First-principles data

## Ta3Rh4Pd [Pmma]
r²SCAN results
unscreened intraband plasma energy: 3.00 eV
minimum unscreened ħω_p over polarizations: 2.59 eV
lowest plasmon energy ħω_pl: 10.19 eV
solar absorptance α_s (opaque): 38 %
visible light transmittance of a 10 nm film: 15 %
hyperbolic window width: 0.00 eV

## Li2CsCl3 [Immm]
PBEsol results
calculated min. direct gap: 5.327 eV

## K2SiO3 [Cmce]
r²SCAN results
heat of formation: -2.54 eV per atom
experimental value: K2SiO3 (phase not stated): formation enthalpy -357.1 kcal/mol, or -2.581 eV/atom (single crystal, 298 K)

## K4Pb3O8 [R-3m]
r²SCAN results
main component V_zz of the EFG tensor at Pb: 27.0 ×10²¹ V/m²
quadrupole asymmetry parameter for lead: 0.38

## Fe3Pt [Fm-3m]
r²SCAN results
slope of ln(magnetic moment) vs. ln(volume): 0.40

## Pt5ZnP [P4/mmm]
PBEsol + spin-orbit coupling results
ħΩ_p: 3.7 eV
Fermi velocity v_F (rms): 0.40 ×10⁶ m/s
ħω_ln: 11 meV
Allen–Dynes root-mean-square phonon frequency ω_2: 16 meV
electron-phonon coupling constant λ times mean square phonon energy: 78 meV²
median phonon energy weighted by α²F(ω)/ω: 11 meV

## Pd2ZrAl [P4/mmm]
r²SCAN results
interband ε_2 at 3 eV: 7.1
interband ε_2 at 5 eV: 9.4

## Zr3TaSi4 [Pm]
MACE-MPA-0 (machine-learned potential) results
bulk modulus K: 164 GPa

## sperrylite (platinum diarsenide), Se substituting for As (SeAs), growth conditions most conducive to defect formation
r²SCAN with HSE06 band edges results
remark: further charges may be stable
E_f(q = +1, E_F = E_VBM): -0.26 eV
E_f(q = 0, E_F = E_VBM): 0.34 eV

## brannerite-type zinc metavanadate, F substituting for O (F(O)), Wyckoff site 4i, x = 0.35, y = 0, z = 0.89
r²SCAN with HSE06 band edges results
number of unpaired spins in charge state +1: 0.00
number of unpaired spins in charge state 0: 1

## YSc2Al [P4/mmm]
r²SCAN results
avg. Bader vol. (Y): 20.2 Å3
avg. Bader vol. (Sc): 18.5 Å3
avg. Bader vol. (Al): 37.9 Å3

## MoCl6 [P-31m], at 1 GPa
mBJ results
calculated band gap E_g: 1.43 eV

## K4TeSe [P4/mmm]
PET-OMAD-S (machine-learned potential) results
softest optical mode frequency at q = 0 (negative if unstable): 65.91 cm-1

## Cs2PtBr2Cl4 [I4/mmm]
HSEsol results
calculated lowest direct bandgap: 2.94 eV
density ρ: 4.54 g/cm³
formation energy ΔE_cp relative to the most competing phases: 3 meV per atom

## Sr2Pd4Sb3As [P-4m2]
r²SCAN results
reflectance dip wavelength: 430 nm
reflectivity at the bottom of the spectral dip: 22 %

## zinc borate phosphate [Cm]
r²SCAN results
mean vibrational wavenumber of the Zn sublattice: 177 cm-1
mean vibrational wavenumber of the B sublattice: 893 cm-1
mean vibrational wavenumber of the P sublattice: 647 cm-1
mean vibrational wavenumber of the O sublattice: 511 cm-1

## BiZn2O2(PO4) [Pnma], at 300 K
r²SCAN results
cubic anharmonicity of the forces at classical thermal amplitudes as a percentage of the harmonic term: 14
100 × τ_4ph⁻¹/τ_total⁻¹ for heat-carrying modes: 15
percentage of lattice thermal conductivity from wave-like tunnelling: 21

## Rh4CuGa3 [R-3m]
r²SCAN results
avg. Bader vol. (Rh): 15.9 Å3
avg. Bader vol. (Cu): 10.5 Å3
avg. Bader vol. (Ga): 10.6 Å3

## GaNbO4 [P2/c]
PBEsol results
mean atomic volume: 10.6 Å³ per atom
experimental value: GaNbO4 (C2): volume 12.59 Å³/atom (diffraction)

## La4As2PTe [P2/m]
r²SCAN+rVV10 results
bulk modulus K: 71 GPa

## HfTi2NiPd3As4 [Pm]
r²SCAN results
Ni quadrupolar coupling magnitude: 9.48 MHz
Ni NQR frequency ν_NQR (highest line): 5.09 MHz

## Sr4In5Ge2 [P2/m]
r²SCAN results
hyperbolic window width: 0.00 eV
average interband dielectric loss factor ε″ over the 800–2500 nm band: 28

## carbon ditelluride [Pbcn], biaxially strained by +0.8% in the (001) plane
r²SCAN+D3(BJ) results
mean atomic volume: 35.3 Å³ per atom

## defect chalcopyrite cadmium indium telluride, at 4 GPa
GLLB-SC results
calculated min. direct gap: 1.617 eV
experimental value: CdIn2Te4 (I-4) at ambient pressure: smallest direct gap 1.25 eV